First-principles data

| Crystal | Space group | System | Theory | Result | expt. |
|---|---|---|---|---|---|
| cubic zinc sulfide | - | - | Stillinger-Weber (force field) | cell volume per atom 19.7 Å^3/atom | volume 19.84 Å³/atom (diffraction) |
| Mo3Ti | Pm-3n | - | GGA-PBEsol | softest optical mode frequency at q = 0 (negative if unstable) 121.9 cm^-1; EPC constant λ 0.494; electron mean free path (EMFP) at 300 K 3.310 nm | - |
| ScHf2Cl7 | P312 | - | r2SCAN+rVV10 | density 4.52 g cm⁻³; signed distance to the hull of all other phases (positive above) 22 meV atom⁻¹; cohesion energy 4.79 eV/atom | - |
| w-aluminum nitride | - | - | GGA-PBE | average electron effective mass 0.30 m₀ | - |
| rocksalt rubidium chloride | - | - | HSE | calculated band gap 6.35 eV | band gap 8.2 eV (rocksalt, 80 K, direct, Γ15(3/2)-Γ1 interband threshold, optical absorption) |
| LiCu4Br5 | Imm2 | - | r²SCAN | density 4.76 g cm⁻³; signed distance to the hull of all other phases (positive above) 42 meV atom⁻¹; cohesion energy 2.99 eV/atom | - |
| CrO7P2 | C2 | - | r2SCAN+rVV10 | calculated band gap 0.00 eV | - |
| antifluorite Li2S | Fm-3m | at 5 GPa | GGA-PBEsol | G_VRH 38.54 GPa; modulus of elasticity (Hill average) 95.40 GPa; C11 107.0 GPa; C12 37.43 GPa; C44 41.25 GPa | - |
| O2SnTh2 | I4/mmm | - | r²SCAN | net spin moment 0.00 μB per atom | - |
| matlockite-type CaClF | - | (001)-plane biaxial strain: +1.5% | r²SCAN | calculated band gap 6.32 eV | - |
| BInPSb | P3m1 | - | HSE | calculated band gap 0.00 eV | - |
| half-Heusler NiSbSc | - | - | PET-OMAD-S+D3(BJ) (machine-learned potential) | mean phonon thermal conductivity κ_ph at a temperature of 300 K 15.60 W/m·K; isotopically pure lattice thermal conductivity κ_pure at 300 K, averaged over x, y and z 16.05 W/m·K | thermal conductivity 8.1 W/(m K) (295 K, measured total) |
| Al34Ga2N36:Mg | - | - | VASP (PBE+U) | defect energy level relative to the valence band maximum 0.7174 eV; base-10 logarithm of the hole capture coefficient -4.64 cm³/s; luminescence photon energy 4.13 eV | - |
| ordered ZrSe1.5S0.5 | R-3m | - | r2SCAN with independent particles and r2SCAN's gap, at long wavelengths | Δn(ω→0) in the IPA 0.155; static refractive index in the independent-particle approximation 3.35 | - |
| K3Li5S4 | P-43m | - | PET-OMAD-S (machine-learned potential) | formation energy -1.04 eV/atom | - |
| Al2O7Rb2Sb2 | P-3m1 | - | HSE | calculated minimum direct band gap 4.790 eV | - |
| LuAg | Pm-3m | - | r²SCAN | intrinsic resistivity at 300 K 13.9 μΩ·cm | - |
| CuSeTeY | P3m1 | - | r²SCAN | formation energy -1.25 eV/atom | - |
| SrCo2H6 | Fd-3m | - | PBEsol+DMFT at 600 K with a fixed double counting, paramagnetic | gap in the paramagnetic DMFT spectral function 0.0 eV; m*/m_band (DMFT) 1.8; DMFT electronic specific heat coefficient per formula unit 17.8 mJ/(mol K²); largest DMFT instantaneous on-site magnetic moment (z component) 1.35 μ_B; largest PM-state long-lived site magnetic moment along one axis calculated with DMFT 0.4 μ_B | - |
| PbFCl-type lanthanum oxychloride | - | - | r²SCAN | net spin moment 0.00 μB per atom | - |
| rhombohedral bismuth ferrite | - | - | HSE | calculated maximum bandgap in the neighbourhood of the Fermi energy 3.498 eV; calculated energy separation between the highest filled and lowest empty states 3.498 eV; largest local magnetic moment (spin contribution) 4.111 μ_B | ordered moment 3.75 μB (R3c, for Fe) |
| vacancy-ordered double perovskite cesium hexachlorostannate | Fm-3m | (001)-plane biaxial strain: -1% | r²SCAN | strain energy E_s 0.614 meV atom⁻¹; direction-averaged in-plane stress σ_ip (positive for tension) -0.210 GPa | - |
| KZnGe | P4/nmm | - | r²SCAN | net spin moment 0.00 μB per atom | - |
| C2VW | P-4m2 | - | GGA-PBEsol | C13 195.9 GPa; C33 328.4 GPa; C44 51.11 GPa; direction-averaged ω_p 4.876 eV; intraband plasma frequency ω_p (E ∥ ab) 4.897 eV; ħω_p,c 4.832 eV | - |